formula, space group, system, experiment, theory, remark, result
LaCu2(10-10) [P6/mmm] on an Ag2O(110) [Pn-3m] substrate, -, -, -, r2SCAN+rVV10, this method failed a lab check: work of separation, ideal work of separation 4.80 J/m2
GeSbTe glass (atomic ratio Ge:Sb:Te = 25:38:37), -, -, -, r2SCAN+rVV10, a learned potential made the glass; this method failed its lab check; its conductivities tend to be low, harmonic (Allen-Feldman) thermal conductivity at 600 K 0.159 W m-1 K-1
BeCd3S4, "Pmn2_1, orthorhombic", temperature: 300, -, Boltzmann equation in r2SCAN, -, "average lattice thermal conductivity at 300 K (r2SCAN) 5.72 W m-1 K-1; lowest principal lattice thermal conductivity at 300 K from the phonon Boltzmann equation with r2SCAN force constants 5.00 W m-1 K-1; ratio of κL in the most conductive direction to that in the least conductive at 300 K (Boltzmann transport, r²SCAN) 1.24; average relative linewidth ⟨Γ/ω⟩ at 300 K from the r2SCAN phonon Boltzmann equation 1.23 %; wave-like tunneling fraction of the lattice thermal conductivity at 300 K from the Boltzmann transport equation with r2SCAN 1.81 %"
YRh3B2, P6/mmm, -, -, DFT (r2SCAN), -, phonon free energy Fph(50 K) 46 meV atom⁻¹; phonon free energy Fph(100 K) 43 meV atom⁻¹; phonon free energy Fph(200 K) 28 meV atom⁻¹; phonon free energy Fph(298 K) 3 meV atom⁻¹; phonon free energy Fph(600 K) -111 meV atom⁻¹; phonon free energy Fph(1000 K) -321 meV atom⁻¹
Mn5TiP6O24, "P1, triclinic", -, -, r2SCAN+U, -, K/G 2.43; longitudinal sound velocity 7.75 km/s; transverse elastic wave velocity vt 4.00 km/s; mean acoustic wave velocity 4.47 km/s; Debye temperature 579 K; minimal lattice thermal conductivity (k_min) 1.7 W m-1 K-1
Zn2RhSr, "Cmcm, orthorhombic", -, -, DFT (r2SCAN), -, volume 21 Å^3/atom
Ti4CN3, Pm-3m, dilute Al solute, -, DFT (r2SCAN), it replaces Ti; with a chemical potential of -2.13 eV for the replaced atom, impurity solution energy relative to its pure element -0.52 eV
NpRh2Li3Se6, "C2/m, monoclinic", -, -, DFT (r2SCAN), -, magnitude of ms(Np) with SOC 3.35 μB
PtO2 on HfS3, -, -, -, HSE06 with r2SCAN's spin-orbit shift, -, calculated bandgap of HfS3 1.94 eV; calculated bandgap of PtO2 3.43 eV
C20H10N4O2, "P-1, triclinic", under 1 GPa pressure, "C20H10N4O2 (P-1) at ambient pressure: volume = 10.30 Å³/atom (296 K, diffraction)", PET-OMat-S+D3(BJ) (machine-learned potential), -, volume 9 Å^3/atom
yttrium scandate, "P6_3cm, hexagonal", -, YScO3 (amorphous): band gap = 6.0 eV (film), hybrid DFT (HSE06), -, calculated band gap 4.9 eV
CaAl2Si2-type Cd2BaAs2, -, -, -, DFT (r2SCAN), -, ΔEf -0.8 eV atom⁻¹
"largely disordered Au3Al deposited on amorphous ZrO2, with 4.5 interfacial O atoms per nm²", -, -, -, r2SCAN with HSE06 band edges, a learned potential made the glass; doubtful, hole injection barrier 2.95 eV
MoZnSr2O6, "I4/m, tetragonal", Mn(Zn) center, -, r2SCAN with HSE06 band edges, -, no. of unpaired electrons for defect charge +5 0.00; no. of unpaired electrons for defect charge +4 1; no. of unpaired electrons for defect charge +3 2; no. of unpaired electrons for defect charge +2 3; no. of unpaired electrons for defect charge +1 4; no. of unpaired electrons for defect charge 0 5
PuK2RbI6, "R3, rhombohedral", -, -, r2SCAN+U, -, Pu magnetic moment 4.93 μB
ThK2Br2Cl4, "I4/mmm, tetragonal", -, -, r2SCAN+rVV10, -, Vzz at the K nucleus 0.28 ×10²¹ V/m²; potassium electric field gradient (EFG) asymmetry parameter 0.00; K quadrupolar coupling magnitude 0.406 MHz; max. NQR freq. (K) 0.203 MHz; Vzz at the Th nucleus 16.1 ×10²¹ V/m²; thorium electric field gradient (EFG) asymmetry parameter 0.00